Calculated properties

Calculations on beta′-NbRu with r2SCAN meta-GGA yield an atomic volume of 15.8 Å³ per atom. Measurements on it find a volume of 15.88 Å³/atom (diffraction). Calculations on C₁₄H₂₄O₂ in P2₁ with r2SCAN+rVV10 yield a ⟨V_Bader⟩(C) of 7.7 Å³, a ⟨V_Bader⟩(H) of 6.3 Å³ and a ⟨V_Bader⟩(O) of 16.5 Å³. Calculations on Zr₃Pt₄Zn₂ in C2/m with r2SCAN meta-GGA yield a reflectivity at 450 nm of 43 %, a reflectivity at 550 nm of 48 %, a reflectivity at 633 nm of 52 % and a reflectivity at 650 nm of 53 %. Calculations on Er₂MgGe₂ in P4/mbm with r2SCAN meta-GGA (remark: metallic, and in good metals electrons carry most of the heat) yield an electronic contribution to the thermal conductivity at 300 K (Wiedemann–Franz law) of 23 W/mK, a bulk-to-shear modulus ratio of 1.26, a longitudinal wave speed cL of 4.67 km/s, a shear-wave speed cs of 2.89 km/s, an average elastic wave velocity vm of 3.19 km/s, a TD of 341 K and a κ_min of 0.75 W/mK. With r2SCAN meta-GGA, we obtain for Sc₂Al₂BiSb in I4mm a heat of formation of -0.49 eV per atom. With r2SCAN+U, we obtain for NiV2O6 in C2/m (at 300 K) a median speed of the phonons responsible for heat conduction along the easiest heat-flow direction of 3.1 km/s and a median relaxation time of heat-carrying phonons along the highest-κ direction of 1.8 ps. Calculations on LaNi₂Zn₃ in P6/mmm with r2SCAN meta-GGA yield an abs. cross section per particle volume (small sphere in water, 400–700 nm) of 20 μm²/μm³ and an abs. cross section per particle volume (small sphere in water, 700–1350 nm) of 5.4 μm²/μm³. Calculations on Pnma Cr3C2(001) on C2/c Li3TaO4(001) with r2SCAN+rVV10 with HSE06 band edges (remark: this method failed a lab check: a barrier's change between two metals on one substrate) yield an n-type Schottky barrier of 1.57 eV and a p-type Schottky barrier of 4.59 eV. Calculations on α-Cu₂V₂O₇ with r2SCAN meta-GGA yield a percent change in lattice parameter a per 1% change in volume of 1.00, a percent change in lattice parameter b per 1% change in volume of 0.08 and a percentage change in lattice constant c for a volume change of 1% of -0.07. With r2SCAN meta-GGA, we obtain for CaGe₂O₅ in P1̄ (at a temperature of 600 K) a 100 × F_cubic/F_harmonic at classical thermal displacements of 20, a percentage of the inverse lifetime of heat-carrying phonons due to four-phonon collisions of 11 and a Wigner coherence term as a percentage of total κL of 20. With r2SCAN+rVV10, we obtain for gamma-PdCl₂ in P2₁/c (at a temperature of 600 K) a 100 × F_cubic/F_harmonic at classical thermal displacements of 25, a percentage of the inverse lifetime of heat-carrying phonons due to four-phonon collisions of 25 and a Wigner coherence term as a percentage of total κL of 4. Calculations on In4AlBi5 in I-4 with DFT (PBEsol) yield a near-Fermi-level density of states (DOS, window half-width ≈ 0.4 eV) of 0.105 states/eV per atom. Calculations on RbYMo₂O₈ in P3̄m1 with r2SCAN meta-GGA yield a molybdenum electric field gradient (Vzz) of 1.24 ×10²¹ V/m², a ηQ(Mo) of 0.00, a magnitude of the Mo quadrupole coupling constant of 0.659 MHz and a highest Mo NQR frequency of 0.198 MHz. With r2SCAN+U, we obtain for Ba₂NiF₆ in I4/mmm a heat of formation of -3.58 eV per atom. With r2SCAN+rVV10, we obtain for Sn₂P₂S₆ in Pc an energy above the hull (EAH) of 0.0 meV/atom, an E_coh per atom of 3.68 eV per atom, a mass density of 3.50 g/cm^3 and a SOC-corrected formation energy of -0.423 eV per atom. As measured, Sn2P2S6 (Pc) has a density of 3.54 g/cm³ (298 K). With r2SCAN+rVV10 with HSE06 band edges, we obtain for S vacancy in BiCuS2 in Pnma (site 4c at 0.38 0.25 0.68, in the growth that favours it most) (remark: further charges may be stable) a charge-state 0 formation energy (EF at the VB maximum) of 1.48 eV. With DFT (PBEsol), we obtain for ordered PdS₀.₅Se₀.₅ in P4̄m2 a calculated band gap of 0.00 eV. Calculations on Pd₆Au₃In in P2₁/m with r2SCAN meta-GGA yield a bare plasma frequency ωpl of 4.47 eV, a √⟨v_F²⟩ of 4.93 ×10⁵ m/s, a ρ0 × λ of 14.2 ×10⁻¹⁶ Ω m², a plasma frequency along the direction where it is lowest of 4.22 eV, a maximum Drude plasma frequency of 4.72 eV and a best-axis ρλ of 13.0 ×10⁻¹⁶ Ω m². With r2SCAN meta-GGA, we obtain for a Mg_Li[0] center (site 1 of 2) in Li₂MgRuO₄ in P2/m (calculated in a cell of 32 atoms) a total spin moment per cell of 7 μB and a highest spin moment of any atom of 1.206 μB. With r2SCAN+U+rVV10, we obtain for NiCo₃O₈ in R3̄m an E(VB) − E(VB−1) in the spin channel of the valence-band maximum of 0.02 eV. Calculations on VCr₂Cu in P4/nmm with r2SCAN meta-GGA yield a mass density of 7.07 g/cm^3, an energy relative to competing phases of 106 meV/atom, an E_coh per atom of 3.78 eV per atom and a D(EF) of 0.71 per eV per atom. Calculations on BiSbTeSe2 in R3m with r2SCAN+rVV10 yield a dNN(Bi–Se) of 2.87 Å, a dNN(Sb–Te) of 2.97 Å and a dNN(Sb–Se) of 3.03 Å. Calculations on Sc₂B₃C in Imm2 with r2SCAN meta-GGA yield a total magnetic moment per atom of 0.00 μB per atom. Calculations on Hf₄AlSi₄ in C2/m with r2SCAN meta-GGA (remark: metallic, and in good metals electrons carry most of the heat) yield a bulk-to-shear modulus ratio of 1.65, a longitudinal wave speed cL of 5.43 km/s, a shear-wave speed cs of 3.14 km/s, an average elastic wave velocity vm of 3.49 km/s, a TD of 406 K and a κ_min of 1.0 W/mK.